compound, space group, functional, remark, result, observed
PbF2, Fm-3m, r2SCAN+D3, -, longitudinal velocity of sound 3.77 km/s; transverse sound velocity v_t 1.77 km/s; Debye temperature 230 K, "longitudinal speed of sound 3.407 km/s (fluorite, 298 K, Hill average of single-crystal elastic constants, resonance), transverse speed of sound 1.7 km/s (fluorite, single crystal, 298 K, Hill average of single-crystal constants, resonance), Debye temperature 218.8 K (fluorite, single crystal, 298 K, from elastic constants, from Hill average velocities, resonance)"
orpiment (As2S3), P21/c, r2SCAN+rVV10, -, longitudinal velocity of sound 3.37 km/s; transverse sound velocity v_t 2.01 km/s; Debye temperature 212 K, "As2S3 (amorphous): longitudinal speed of sound 2.6 km/s (298 K), transverse speed of sound 1.49 km/s (290 K), Debye temperature 165 K (low-temperature limit)"
"non-crystalline SiBON (23.7 at.% Si, 17.1 at.% B, 31.4 at.% O and 27.8 at.% N)", -, r2SCAN+rVV10, a learned potential made the glass, longitudinal sound velocity v_l 7.49 km/s; transverse speed of sound 4.29 km/s, -
NaBrO3, P213, r2SCAN+D3, -, longitudinal velocity of sound 4.26 km/s; transverse sound velocity v_t 2.41 km/s; Debye temperature 327 K, "longitudinal speed of sound 4 km/s (298 K), transverse speed of sound 2.235 km/s (cubic, single crystal, 298 K, Hill average of single-crystal constants, adiabatic, ultrasonic pulse), Debye temperature 247 K"
Mo3Sb7, Im-3m, BEEF-vdW, -, longitudinal velocity of sound 4.53 km/s; transverse sound velocity v_t 2.51 km/s; Debye temperature 293 K, "Debye temperature 283 K (polycrystal, calorimetric, relaxation calorimetry)"